Calculated properties

GFN1-xTB (tight binding) run on zincblende BP [F-43m], -3% biaxial strain in the (001) plane finished: energy relative to the unstrained structure = 24.36 meV atom⁻¹, average in-plane stress (σxx + σyy)/2 (tensile > 0) = -11.37 GPa
r²SCAN run on Nb3W5 [R32] finished: formation energy from the elements = 0.1 eV per atom
PBE run on AlGa2In2N5 [I-4m2] finished: calculated electronic band gap = 0.7 eV
r²SCAN run on Ti5Te4 [I4/m] finished: calculated density = 6.38 g/cm^3, density of states at the Fermi level = 0.66 per eV per atom
PBE run on Ag2BaSnSe4 [I222] finished: volume = 29 Å3/atom; vs expt.: volume 27.81 Å³/atom (298 K, diffraction)
PBE run on WTaSe2S2 [P-6m2] finished: magnetic moment = 0.0 μB/atom
r²SCAN, from the optical spectrum run on CsRaSn4 [F-43m] finished: free-carrier plasma energy = 5.55 eV
r²SCAN run on Bi2MnMg [P-3m1] finished: maximum magnetic moment on an individual atom = 4.00 μB, saturation magnetisation μ_0M_s = 0.39 T, absolute spin polarisation at the Fermi level = 40 %, FM stabilisation energy against the most favourable competing order = 38.8 meV per magnetic atom
PBEsol run on NbTaLi2O6 [R3], +2% biaxial strain in the (0001) plane finished: calculated Eg (direct) = 3.459 eV
r²SCAN+U run on Fe2K7F11 [Cmmm] finished: volume = 18 Å3/atom
r²SCAN run on MnO [Pmn2_1] finished: maximum magnetic moment on an individual atom = 3.86 μB, saturation magnetisation μ_0M_s = 0.00 T, FM stabilisation energy against the most favourable competing order = -252 meV per magnetic atom; vs expt.: MnO (Fm-3m): ordered moment 4.8 μB (for Mn)
LDA run on Rb2Te [Fm-3m], on the lattice of Rb2Se finished: calculated Eg (direct) = 2.460 eV
r²SCAN, for the best-conducting or the mean polarisation run on Sn4Mo3Y2 [P2_1/c], wavelength: 190, thickness: 10 (remark: above a zero of ε1 at 0.11 eV that is too damped to count) finished: lowest plasmon energy for the electric field along the most conductive direction or averaged over directions = 16.64 eV
PBE run on rocksalt LuN finished: calculated electronic band gap = 0.0 eV; vs expt.: band gap 1.6 eV (rock-salt)
r²SCAN run on NbMoO6H [Pc] (remark: without LO-TO splitting) finished: highest optical phonon frequency at Γ = 3585 1/cm
r²SCAN+rVV10 run on TlBrF4 [P21/c] finished: calculated density = 5.76 g/cm^3, formation energy with respect to competing phases = 119 meV atom⁻¹, cohesive energy (E_coh) = 2.70 eV per atom
HSE06 run on AlGa2Sb3 [Imm2] finished: calculated electronic band gap = 1.2 eV
r²SCAN+U+rVV10 run on Mn3Rb4Br12 [C2/m] finished: calculated density = 4.16 g/cm^3
r²SCAN+U run on ReNiBiO6 [P-1] finished: formation energy from the elements = -1.6 eV per atom
PBE run on AlAsO4 [F-43m] finished: calculated smallest direct gap = 3.85 eV
r²SCAN+rVV10 run on HgFe2Se4 [I-42m] (remark: the magnetic order is undecided) finished: maximum magnetic moment on an individual atom = 3.44 μB, saturation magnetisation μ_0M_s = 0.00 T
r²SCAN run on CoBaNaC2 [P3m1] finished: maximum magnetic moment on an individual atom = 0.94 μB, saturation magnetisation μ_0M_s = 0.00 T, absolute spin polarisation at the Fermi level = 0.0 %, FM stabilisation energy against the most favourable competing order = -37 meV per magnetic atom
r²SCAN+rVV10 run on CaCl2 [R-3m] finished: magnetic moment = 0.0 μB/atom
PBEsol run on NaCl-type BaS finished: elastic modulus C44 = 18.24 GPa, Poisson's ratio (Hill) = 0.265, polycrystalline longitudinal sound velocity = 4.297 km s⁻¹, vt (polycrystal) = 2.432 km s⁻¹, elastic-constant Debye temperature TD = 253.9 K